r²SCAN+rVV10 predicts that CoH₆K₂Li (R3̄m) has a cell volume per atom of 11.2 Å³/atom. PET-OMAD-S (machine-learned potential) predicts that C₂GeTa₄Zn (P6̄m2) has a cell volume per atom of 13.9 Å³/atom. DFT-HSE06 predicts that Mg₃NSb (Pm3̄m) has a cell volume per atom of 16.4 Å³/atom. PET-MAD-S 1.6 (machine-learned potential) gives RbKHgTe (F-43m) a cell volume per atom of 37.8 Å³/atom. DFT-r2SCAN gives NiAs-type IrSn (P63/mmc) a cell volume per atom of 19.5 Å³/atom. In the lab, it shows a volume of 19.05 Å³/atom (diffraction). PET-OMat-S (machine-learned potential) gives B₃N₄Sc (Amm2) a cell volume per atom of 8.2 Å³/atom. optB88-vdW gives ZrSn2Se4Te2 (P3m1) a cell volume per atom of 29.1 Å³/atom. DFT-PBEsol predicts that In₃Nb₅ (Cmmm) has a cell volume per atom of 18.6 Å³/atom. PET-MAD-S 1.6 (machine-learned potential) predicts that 2H-AsIn ([0001] axis strained uniaxially by +2%) has a cell volume per atom of 28.8 Å³/atom. As measured, unstrained AsIn (F-43m) has a volume of 27.79 Å³/atom (diffraction). DFT-r2SCAN gives La₂MnS₆Zr (P2₁/c) a cell volume per atom of 22.7 Å³/atom. DFT-PBEsol predicts that Au2In3Sb (P-4m2) has a cell volume per atom of 24.0 Å³/atom. DFT-r2SCAN gives HoMn6Sn6 (P6/mmm) a cell volume per atom of 19.3 Å³/atom. r²SCAN+rVV10 gives C₂₂H₁₈Cl₄O₄ (C2/m) a cell volume per atom of 10.3 Å³/atom. Experiment gives C22H18Cl4O4 (C2/m) a volume of 10.70 Å³/atom (100 K, diffraction). optPBE-vdW predicts that CN₃NbW₃ (Amm2) has a cell volume per atom of 10.7 Å³/atom. PET-OMat-S (machine-learned potential) predicts that Al₃MnRh₂ (P4/mmm) has a cell volume per atom of 13.3 Å³/atom. r²SCAN+rVV10 predicts that C₄H₁₂N₂S₂Zn (C2/c) has a cell volume per atom of 9.7 Å³/atom. As measured, it has a volume of 10.34 Å³/atom (295 K, diffraction). DFT-r2SCAN gives BaCa₃Sr₁₂ (P4/mmm) a cell volume per atom of 54.9 Å³/atom. DFT-PBEsol gives NiAs-type ScTe a cell volume per atom of 24.5 Å³/atom. DFT-r2SCAN gives Ca2Al3 (Fdd2) a cell volume per atom of 24.5 Å³/atom. r²SCAN+rVV10 gives Cl₆CsDySr (P312) a cell volume per atom of 36.5 Å³/atom. r²SCAN+rVV10 gives Ba₂HfS₅Zn (Cmc2₁) a cell volume per atom of 24.6 Å³/atom. r²SCAN+rVV10 gives C18H24CuN6O6 (P-1) a cell volume per atom of 8.7 Å³/atom. DFT (LDA) gives NpSb₂ (P4/nmm) (remark: not the ground state) a cell volume per atom of 25.0 Å³/atom. DFT-HSE06 predicts that MgNiPdSc (F4̄3m) has a cell volume per atom of 16.0 Å³/atom.